At the r²SCAN+rVV10 level, the (001) surface plane of Ni₃Bi₄ in C2/m, no. 12 (16.3 Å film) shows a calculated energy band gap of 0.00 eV. According to DD-r²SCANH, Na₂CoH₅ in P4/mmm, no. 123 has a calculated energy band gap of 4.40 eV. At the LDA level, InGaS₃ in R3c, no. 161 shows a Hill-averaged shear modulus G_H of 25.08 GPa, a Young's modulus E in the Hill approximation of 68.73 GPa, a frequency of the highest optical mode at Γ in the computed cell of 359.4 cm⁻¹, an energy of mixing ΔE_mix (reference states: In₂S₃ and Ga₂S₃, both in space group R3̄c) of 16.14 meV atom⁻¹, a ν_VRH of 0.370 and a speed of sound (longitudinal, polycrystalline) of 5.042 km s⁻¹. According to r²SCAN+rVV10, ditellurium iodide in P4/mmm, no. 123 has a V/N of 33.5 A^3/atom. Experimentally, Te2I (Pnma) has a volume of 35.98 Å³/atom (diffraction). At the r2SCAN level, Eu2O2Se in P-3m1 shows a net spin moment of 2.40 μ_B/atom. At the r2SCAN level, FeNbMoO₇ in P6₃, no. 173 shows a net spin moment of 0.00 μ_B/atom. According to PBEsol, aluminium niobate in I4̄m2, no. 119 has a V/N of 11.4 A^3/atom. At the r2SCAN level, ordered Na₂.₅Li₀.₅AlF₆ in R3, no. 146 shows a static k value of 8.6. At the r2SCAN level, TiRuRhIn in P42/mmc shows a ΔE_f of -0.66 eV per atom. According to G0W0 with the Bethe-Salpeter equation (from r²SCAN), aluminum arsenite in Pnma, no. 62 has a lowest zero-momentum exciton energy E_X (G0W0/BSE) of 5.14 eV and a calculated E_b of the optical-gap exciton of 0.62 eV. At the PBEsol level, ordered In₀.₇₅Al₀.₂₅P in P4̄m2, no. 115 shows a Hill-averaged shear modulus G_H of 34.95 GPa, a Young's modulus E in the Hill approximation of 90.12 GPa, a second-order elastic constant C11 of 125.9 GPa, a second-order elastic constant C12 of 32.87 GPa and a second-order elastic constant C13 of 55.98 GPa. At the HSE06 level, ordered W₀.₅Mo₀.₅Se₀.₂₅S₀.₂₅Te₁.₅ in Pm, no. 6 shows a calculated energy band gap of 1.06 eV.